La3SnAs (Pnma, #62) was studied in r²SCAN+rVV10, where its mean Bader atomic volume of lanthanum equals 27.1 Å3, its mean Bader atomic volume of tin equals 44.4 Å3 and its mean Bader atomic volume of arsenic equals 34.0 Å3.
A substitutional F impurity at the O site in Sm(IO3)3 (P2_1/c, #14) (4e (0.36, 0.66, 0.05), μi from equilibrium with the host's decomposition phases) was studied in r²SCAN with HSE06 band edges, where its E_form at the VBM (q = +1) equals -0.71 eV and its E_form at the VBM (q = -1) equals 4.53 eV.
Within r²SCAN+U, beta-MgMoO4 (C2/m) is found to have a volume per atom of 13 Å³ per atom. Experiment gives MgMoO4 (C2/m) a volume of 13.23 Å³/atom (293 K, diffraction).
Within r²SCAN+rVV10, CsK2LaI6 (R3) is found to have an energy above hull (E_hull) of 66 meV atom⁻¹, a cohesive energy of 3.26 eV atom⁻¹, a theoretical density of 3.65 g/cm3 and a formation energy with SOC of -1.684 eV atom⁻¹.